DFT results

RhGe in Pnma by r2SCAN meta-GGA => density ρ 9.649 g/cm³, average nearest-neighbour interatomic distance 2.473 Å, a-axis lattice constant 5.656 Å, b lattice parameter 3.327 Å, c 6.421 Å, average nearest-neighbor distance around Rh (CN = 10) 2.709 Å [experiment: density = 9.8 g/cm³, a = 5.7, b = 3.25, c = 6.48 Å (diffraction, on the paper's own axes)]
VRh4 in I4/m, no. 87 by r2SCAN meta-GGA => density ρ 11.34 g/cm³, average nearest-neighbour interatomic distance 2.639 Å, a-axis lattice constant 5.951 Å, c 3.824 Å, average nearest-neighbor distance at the 12-coordinate V site 2.671 Å
RbK2LaBr6 in R3, no. 146 by r2SCAN meta-GGA => density ρ 3.109 g/cm³, average nearest-neighbour interatomic distance 3.062 Å, a-axis lattice constant 8.217 Å, c 21.43 Å, average nearest-neighbor distance at the 4-coordinate Br site 3.259 Å
CaSiAs2 in I-42d, no. 122 by r2SCAN meta-GGA => density ρ 3.75 g/cm³
Bi2TeO6 in Cmce by r2SCAN meta-GGA => density ρ 8.83 g/cm³, signed distance to the hull of all other phases (positive above) 8 meV per atom, atomisation energy per atom 3.90 eV/atom
La32RuSb23 in I-4, no. 82 by DFT (PBEsol) => density ρ 7.00 g/cm³, signed distance to the hull of all other phases (positive above) 10 meV per atom, electronic DOS g(EF) 1.05 per eV per atom
tin indium gallium silicon oxide glass (In/(Sn+In+Ga+Si) = 0.24, Ga/(Sn+In+Ga+Si) = 0.08, Si/(Sn+In+Ga+Si) = 0.06) by r²SCAN+rVV10 (remark: a learned potential made the glass) => density ρ 6.224 g/cm³, modulus of elasticity in tension 113.306 GPa, average coordination number of the cations 5.568, bond length (mean) 2.058 Å, E_form -1.833 eV/atom
Pt5Cu2Al7 in Cmmm, no. 65 by DFT (PBEsol) => density ρ 11.02 g/cm³, average nearest-neighbour interatomic distance 2.613 Å, a-axis lattice constant 4.096 Å, b lattice parameter 28.72 Å, c 3.307 Å, average nearest-neighbor distance at the 8-coordinate Pt site 2.640 Å
Bi2GeS5 in P21/c, no. 14 by r²SCAN+rVV10 => density ρ 5.77 g/cm³, signed distance to the hull of all other phases (positive above) 20 meV per atom, atomisation energy per atom 3.48 eV/atom
non-crystalline Co-B-Zr (22 at.% B and 13 at.% Zr, balance Co) by r2SCAN meta-GGA (remark: a learned potential made the glass) => density ρ 7.90 g/cm³
GeSi7As6 in C2/m, no. 12 by r2SCAN meta-GGA => density ρ 3.50 g/cm³, atomisation energy per atom 3.92 eV/atom
LaSc4P4As in Imm2, no. 44 by r2SCAN meta-GGA => density ρ 4.085 g/cm³, average nearest-neighbour interatomic distance 2.696 Å, a-axis lattice constant 3.880 Å, b lattice parameter 5.569 Å, c 19.47 Å, average nearest-neighbor distance around La (CN = 6) 2.867 Å
hafnium aluminum lanthanum oxide glass (Al/(Hf+Al+La) = 0.34, La/(Hf+Al+La) = 0.2) by r²SCAN+rVV10 (remark: a learned potential made the glass) => density ρ 6.994 g/cm³, modulus of elasticity in tension 124.116 GPa, average coordination number of the cations 5.905, bond length (mean) 2.124 Å, E_form -3.587 eV/atom
Cs2Ba2Te3 in I4/mmm, no. 139 by r2SCAN meta-GGA => density ρ 3.85 g/cm³, signed distance to the hull of all other phases (positive above) 226 meV per atom, atomisation energy per atom 3.27 eV/atom
Ga2Al in P-3m1, no. 164 by r2SCAN meta-GGA => density ρ 5.42 g/cm³, signed distance to the hull of all other phases (positive above) 112 meV per atom, atomisation energy per atom 2.98 eV/atom, electronic DOS g(EF) 0.37 per eV per atom
hafnium magnesium titanium oxide glass (Mg/(Hf+Mg+Ti) = 0.16, Ti/(Hf+Mg+Ti) = 0.13) by r²SCAN+rVV10 (remark: a learned potential made the glass) => density ρ 8.197 g/cm³, modulus of elasticity in tension 145.829 GPa, average coordination number of the cations 6.137, bond length (mean) 2.081 Å, E_form -3.593 eV/atom
TbNi2Al3 in P6/mmm, no. 191 by r2SCAN meta-GGA => density ρ 6.30 g/cm³, signed distance to the hull of all other phases (positive above) -11 meV per atom, electronic DOS g(EF) 0.33 per eV per atom
indium disilicate in P21/c, no. 14 by r2SCAN meta-GGA => density ρ 5.057 g/cm³, average nearest-neighbour interatomic distance 1.713 Å, a-axis lattice constant 4.704 Å, b lattice parameter 10.35 Å, c 5.410 Å, β (conventional cell) 97.03 degrees [experiment: In2Si2O7 (C2/m): density = 5112 kg/m³]
Ga8Te5Se3 in Pm, Pm order with 47% unlike pairs by HSE06+D3 (remark: doubtful: the cell may not be fully relaxed) => density ρ 5.234 g/cm³, c 16.81 Å
tantalum zirconium silicon oxide glass (Zr/(Ta+Zr+Si) = 0.27, Si/(Ta+Zr+Si) = 0.08) by r²SCAN+rVV10 (remark: a learned potential made the glass) => density ρ 6.81 g/cm³
amorphous Si94B6 oxynitride with 82% N by r²SCAN+rVV10 (remark: a learned potential made the glass) => density ρ 2.93 g/cm³
amorphous Sb17Si11Te50.4S21.6 by a learned potential => density ρ 4.712 g/cm³, number density n 29.864 atoms/nm³, average coordination number 2.763
Ga2Al5 in C2/c by r2SCAN meta-GGA => density ρ 3.93 g/cm³
Co2RhNi3Sc6 in Immm, no. 71 by r2SCAN meta-GGA => density ρ 5.939 g/cm³, average nearest-neighbour interatomic distance 2.700 Å, a-axis lattice constant 4.454 Å, b lattice parameter 6.268 Å, c 13.35 Å, average nearest-neighbor distance at the 14-coordinate Sc site 2.903 Å
amorphous Si57Al43 oxynitride with 37% N by r²SCAN+rVV10 (remark: a learned potential made the glass) => density ρ 2.901 g/cm³, modulus of elasticity in tension 167.149 GPa, average coordination number of the cations 4.136, bond length (mean) 1.749 Å, E_form -2.297 eV/atom
non-crystalline Ir-Ti-Zr (33 at.% Ti and 28 at.% Zr, balance Ir) by r2SCAN meta-GGA (remark: a learned potential made the glass) => density ρ 10.9 g/cm³
Na3Au2Br in P4/mmm, no. 123 by r2SCAN meta-GGA => density ρ 6.701 g/cm³, average nearest-neighbour interatomic distance 3.037 Å, a-axis lattice constant 3.557 Å, c 10.63 Å, average nearest-neighbor distance at the 8-coordinate Na site 3.078 Å
Ti2VRu3 in P4/mmm by r2SCAN meta-GGA => density ρ 8.85 g/cm³
cesium metaborate in R-3c, no. 167 by r2SCAN meta-GGA => density ρ 3.86 g/cm³, signed distance to the hull of all other phases (positive above) -54 meV per atom, atomisation energy per atom 5.57 eV/atom [experiment: CsBO2 (cubic): density = 3.7 g/cm³ (approximate)]
LaLuTe3 in Pnma, no. 62 by r²SCAN+rVV10 => density ρ 7.20 g/cm³, signed distance to the hull of all other phases (positive above) 32 meV per atom, atomisation energy per atom 4.96 eV/atom
K2Mg2ZnO4 in C2/c by r2SCAN meta-GGA => density ρ 3.23 g/cm³, signed distance to the hull of all other phases (positive above) 48 meV per atom, atomisation energy per atom 4.09 eV/atom
amorphous Ge29As12Te59 by r²SCAN+rVV10 (remark: a learned potential made the glass) => density ρ 5.359 g/cm³, modulus of elasticity in tension 22.504 GPa, average coordination number 2.717, bond length (mean) 2.643 Å, E_form 0.062 eV/atom